crystal; space group; case; theory; remark; net spin moment [μB per atom]; experiment
Rb5PtAs2; P6_3/mmc; -; r²SCAN+rVV10; -; 0.00; -
Co2PdPtMn8; C2/m; same cell size and shape as Co2PdPtNi8; optPBE-vdW; doubtful: the run may have ended in a false, metastable or unconverged electronic or spin state; 0.24; -
La6CuIn5; Cmmm; -; DFT-r2SCAN; -; 0.00; -
Zr3Mn4Si4; Immm; -; DFT-r2SCAN; -; 0.00; -
VMoO5; P4/n; -; r²SCAN+U+rVV10; -; 0.00; -
KHg2MnBr8; P-1; -; r²SCAN+U+rVV10; -; 0.33; -
Y2Mn3Al; R-3m; -; DFT-r2SCAN; -; 0.00; -
Ba3EuPa2O9; C2; -; DFT-r2SCAN; -; 0.47; -
stannite Cu2CdSiTe4; -; -; HSEsol; -; 0.00; -
Y2UN3; Immm; -; DFT-r2SCAN; -; 0.00; -
FeCo2Sn; P4/mmm; biaxial ε∥ = +0.8%, (001) plane; DFT-PBEsol; -; 1.32; FeCo2Sn (Fm-3m): saturation moment per atom 1.295 μB (film, 5 K, magnetometry)
CoPtNi; Imm2; -; DFT-HSE06; -; 1.12; -